First-principles data

[GGA-PBEsol] ordered In0.5Ga0.5N (R3m), -1.5% axial strain in the [0001] direction: bulk modulus = 161 GPa
[r²SCAN] cubic perovskite barium ruthenium trioxide (Pm-3m): bulk modulus = 175 GPa
[GGA-PBEsol] BeTe (F-43m), +1.6% biaxial strain in the (001) plane: bulk modulus = 57 GPa; vs observed: unstrained BeTe (zinc blende (B3), F-43m): bulk modulus 66.8 GPa (powder, 300 K)
[PET-OMAD-S (machine-learned potential)] antifluorite diberyllium boride: bulk modulus = 138 GPa; vs observed: bulk modulus 126 GPa (ceramic, ultrasonic velocity)
[r²SCAN] Ni6Si2As (P-62m): bulk modulus = 199 GPa
[GGA-PBEsol] RuTaN (P4/nmm): bulk modulus = 321 GPa
[PET-OMAD-S (machine-learned potential)] LaKTe2 (R-3m): bulk modulus = 25 GPa
[SevenNet-l3i5 (machine-learned potential)] MoRuTi2 (P4/mmm): bulk modulus = 189 GPa
[PET-OMAD-S (machine-learned potential)] InBNP (P3m1): bulk modulus = 131 GPa
[GGA-PBEsol] Hf2AlNbN4 (I-4m2): bulk modulus = 282 GPa
[GGA-PBEsol] Ca3Sb2 (P-3m1): bulk modulus = 36 GPa
[GGA-PBEsol] PdNiSi4 (P4/mmm): bulk modulus = 149 GPa